First-principles data

r2SCAN+rVV10 gives C10H8Br4Cu2S8 (P21/c) a bulk over shear modulus of 2.17, a longitudinal sound speed of 3.05 km/s, a transverse sound speed of 1.63 km/s, a mean sound speed of 1.82 km/s, a Debye temperature of 217 K and a minimum lattice thermal conductivity of 0.56 W/(m K).
r2SCAN gives Mn2Pd2Pt (Immm) a resistivity times mean free path along worst axis of 23.5 ×10⁻¹⁶ Ω m².
r2SCAN gives Ba5Ga2As (I4/mcm) a bulk modulus of 24 GPa.
a Pourbaix diagram (r2SCAN, with tabulated energies of ions and oxides) predicts that VB2O4 (C2/c) (pH: 7) has a driving force to decompose in water at pH 7 and 1.23 V of 0.62 eV per atom, a share of its atoms other than O and H that dissolve or leave as gas at pH 7 and 1.23 V of 100 % and a volume of the solids with oxygen that it turns into at pH 7 and 1.23 V, over its own of 0.0.